Calculated properties

Q: What does r2SCAN meta-GGA give for Sr2Pt4Sn3As (P-4m2, tetragonal)?
A: The mean Bader charge (Sr) is 1.45 e, the mean Bader charge (Pt) is -1.12 e, the mean Bader charge (Sn) is 0.57 e and the mean Bader charge (As) is -0.14 e.

Task: estimate the r²SCAN+U result for Ca2GdMoO6 (P2_1/c, monoclinic).
Answer: nearest neighbours (Mo–O) 1.91 Å, nearest neighbours (Gd–O) 2.26 Å and nearest neighbours (Ca–O) 2.30 Å

Task: estimate the r2SCAN meta-GGA result for YSe (P6_3/mmc, hexagonal).
Answer: bulk modulus 84 GPa
As measured, YSe (Fm-3m) has a bulk modulus of 82 GPa (powder, high-pressure energy-dispersive XRD).

Q: What does r2SCAN meta-GGA give for Fe7Ti3O15 (Cc, monoclinic)?
A: The volume is 10 Å³/atom.

Task: estimate the r2SCAN meta-GGA result for Ca2Zn3Ga4Al (P-4m2, tetragonal).
Answer: interband ε2 (3 eV) 21 and interband ε2 (5 eV) 5.6

Q: What does r2SCAN meta-GGA give for La5Zn2Ga5 (C2/m)?
A: The width of hyperbolic range is 0.00 eV and the mean interband ε2 from 800 to 2500 nm is 40.

Task: estimate the r²SCAN+rVV10 result for Sr2CaSb2 (Cmc21).
Answer: mean electron effective mass 0.35 m_e

Task: estimate the r²SCAN+rVV10 with HSE06 band edges result for Pm-3m SrTiO3(110) on F-43m YNiSb(110).
Answer: valence offset (film less substrate) -3.16 eV and conduction offset (film less substrate) -0.23 eV